Task: estimate the r2SCAN result for Ce2RuN4 (space group I4/mmm, #139) (remark: the magnetic order is undecided).
Answer: net magnetic moment 0.03 μB per atom

Task: estimate the r²SCAN+rVV10 result for GaGeTe (space group R-3m).
Answer: formation energy -0.28 eV per atom

Q: What does LDA give for ZrTiSi2 (space group Cmmm, #65) (remark: doubtful)?
A: The mean Fermi velocity is 4.107 10⁵ m/s.

Task: estimate the r2SCAN result for Ba2EuTaO6 (space group R-3).
Answer: calculated least direct gap 0.79 eV

Task: estimate the r²SCAN, of the electrons alone, at long wavelengths result for PbCl2 (space group Fm-3m).
Answer: birefringence 0.000 and refractive index 2.071
In experiments on PbCl2 (cotunnite, Pnma), the refractive index is 2.199 (at 589 nm).

Q: What does r2SCAN give for Be2CdAs2 (space group P-3m1, #164)?
A: The density is 5.53 g/cm³, the cohesive energy is 3.02 eV/atom and the states at Fermi level is 0.08 per eV per atom.

Task: estimate the PBE result for omega-phase Ti (+1% strain applied along the [1-100] axis).
Answer: density of states within about 0.2 eV of the Fermi level 0.938 states/eV per atom and mean Fermi velocity 2.237 10⁵ m/s

Q: What does r2SCAN give for Pd4B (space group C222, #21) (spin-restricted)?
A: The density is 10.56 g/cm³, the cohesive energy is 4.69 eV/atom and the states at Fermi level is 0.382 per eV per atom.

Task: estimate the HSE06 result for Y2ZrO5 (space group C2/c, #15).
Answer: calculated band gap 4.87 eV

Task: estimate the r2SCAN result for Tl3VO4 (space group Imm2, #44).
Answer: density 7.68 g/cm³, energy above competing phases -35 meV/atom and cohesive energy 4.45 eV/atom

Q: What does rev-vdW-DF2 give for an atomically thin sheet of CoO2 (parallel-stacked bilayer, O on top of O)?
A: The density of states within about 0.2 eV of the Fermi level is 0.834 states/eV per atom, the spin polarisation near the Fermi level is -57.55 %, the largest spin moment on one atom is 0.646 μB and the binding energy of the two layers is 0.240 J/m².

Q: What does PBEsol give for Hf3GeO8 (space group I-42m, #121)?
A: The largest longitudinal piezoelectric stress coefficient is 2.20 C/m², the largest longitudinal piezoelectric strain coefficient is 47.9 pC/N, the largest longitudinal piezoelectric voltage coefficient is 126.2 mV m/N, the largest piezoelectric shear coefficient is 121.3 pC/N, the hydrostatic piezoelectric coefficient is 0.0 pC/N and the largest coupling of a longitudinal thickness vibration is 7.5 %.

Task: estimate the r2SCAN result for TiTaB4 (space group P6/mmm, #191).
Answer: root-mean-square Fermi velocity 8.72 10⁵ m/s

Task: estimate the optB88-vdW result for nickeline (NiAs) (space group P63/mmc) (+1.5% uniaxial strain along [0001]).
Answer: volume 14.9 Å³ per atom
As measured, unstrained NiAs (P63/mmc) has a volume of 14.07 Å³/atom (diffraction).

Q: What does r2SCAN give for Zn4AlSbTe4 (space group I-4)?
A: The formation energy is -0.47 eV per atom.

Q: What does HSE06+D4 give for delafossite AgInO2 (space group R-3m) (-3.6% biaxial strain in the (10-10) plane, other dimensions held)?
A: The calculated smallest direct gap is 3.022 eV.
In the lab, unstrained AgInO2 (3-layer polytype, R-3m) shows a smallest direct gap of 3.0 eV (powder, diffuse reflectance).

Task: estimate the PBEsol result for zinc-blende BeSe (space group F-43m) (-1.5% uniaxial strain along [111]).
Answer: lowest optical phonon at the zone centre (negative if imaginary) 511.8 cm⁻¹, mean lattice thermal conductivity at 300 K 113.2 W/(m K), lattice thermal conductivity across the c axis at 300 K 111.8 W/(m K), lattice thermal conductivity along the c axis at 300 K 115.8 W/(m K) and mean lattice thermal conductivity at 300 K with a single isotope of each element 275.0 W/(m K)

Task: estimate the PBE+D3(BJ) result for MgSn2ZnO4 (space group P4/nmm, #129).
Answer: formation energy -1.52 eV per atom

Q: What does r²SCAN+rVV10 give for CuAlSiTe4 (space group I-4, #82) (gap: HSE06, wavelength: 589, thickness: 500)?
A: The calculated Kane energy of the transition across the least direct gap is 0.00 eV.

Task: estimate the PET-MAD-S 1.6+D3(BJ) (machine-learned potential) result for an atomically thin sheet of WSeTe (parallel-stacked bilayer, Te on top of Se).
Answer: binding energy of the two layers 0.296 J/m²

Task: estimate the phonons alone in PBEsol, at 300 K result for BaZnSn (space group P63/mmc).
Answer: mean free path of electrons at 300 K 11.1 nm

Q: What does r²SCAN+rVV10 give for Ac5Pt3 (space group P6_3/mcm, #193)?
A: The net magnetic moment is 0.00 μB per atom.

Q: What does r2SCAN give for NaCoGeO4 (space group P2/m, #10)?
A: The formation energy is -1.72 eV per atom.

Q: What does PBEsol give for MgZnTe2 (space group P-4m2, #115) (-3% (001) biaxial strain)?
A: The lattice constant a is 4.266 Å, the lattice constant c is 6.535 Å, the density is 4.816 g/cm³, the mean distance to the nearest neighbour is 2.656 Å, the shortest distance from Mg to its first shell of neighbours is 2.752 Å and the longest distance from Mg to its first shell of neighbours is 2.752 Å.

Task: estimate the r²SCAN+rVV10 result for TaNSe (space group P4/nmm, #129).
Answer: net magnetic moment 0.00 μB per atom

Task: estimate the r2SCAN result for MgAuGa (space group Pnma, #62).
Answer: share of sunlight that a flat surface absorbs 29 %, plasmonic quality −ε1/ε2 at 350 nm 0.74, reflectance at 350 nm 64 %, transmittance of daylight through a film 10 nm thick 24 %, contrast of the reflectance between polarisations at 350 nm 6 points and ratio of the second-greatest to the greatest of the three principal plasma energies 0.95

Q: What does SCAN give for TaNb2AsO10 (space group Pm, #6) (-3% [010] uniaxial strain, lateral dimensions fixed)?
A: The hole mass (harmonic mean over directions) is 1.703 m_e.

Q: What does r²SCAN+rVV10 give for Tl3PS4 (space group I-43m, #217)?
A: The volume is 26.8 Å³ per atom.
As measured, Tl3PS4 (Pnma) has a volume of 26.53 Å³/atom (diffraction).

Task: estimate the Boltzmann equation in r²SCAN, with Hg's mass set to 24.3 result for Mg4HgO5 (space group R-3m, #166) (temperature: 300, mass of: Hg, mass: 24.3).
Answer: mean lattice thermal conductivity at 300 K by the Boltzmann equation in r2SCAN, with one element's mass changed 17.54 W/(m K), lattice thermal conductivity in its best direction at 300 K by the Boltzmann equation in r2SCAN, with one element's mass changed 20.73 W/(m K), lattice thermal conductivity in its worst direction at 300 K by the Boltzmann equation in r2SCAN, with one element's mass changed 11.17 W/(m K), ratio of the best direction's lattice thermal conductivity to the worst's at 300 K by the Boltzmann equation in r2SCAN, with one element's mass changed 1.86, mean lattice thermal conductivity with one isotope of each element at 300 K by the Boltzmann equation in r2SCAN, with one element's mass changed 18.47 W/(m K) and mean width of the phonons, as a share of their frequency, at 300 K by the Boltzmann equation in r2SCAN, with one element's mass changed 1.1 %

Task: estimate the PBE0 result for TlF (space group Pbcm, #57).
Answer: formation energy -1.77 eV per atom
Experiment gives it a formation enthalpy of -324.7 kJ/mol (298 K).

Task: estimate the r2SCAN result for ScNiSn (space group P63/mmc).
Answer: volume 18.2 Å³ per atom
In experiments on ScNiSn (Pnma), the volume is 18.03 Å³/atom (diffraction).

Task: estimate the r2SCAN result for GaAlN2 (space group P4/mmm, #123) (-3% [001] uniaxial strain, lateral dimensions fixed).
Answer: calculated band gap 1.95 eV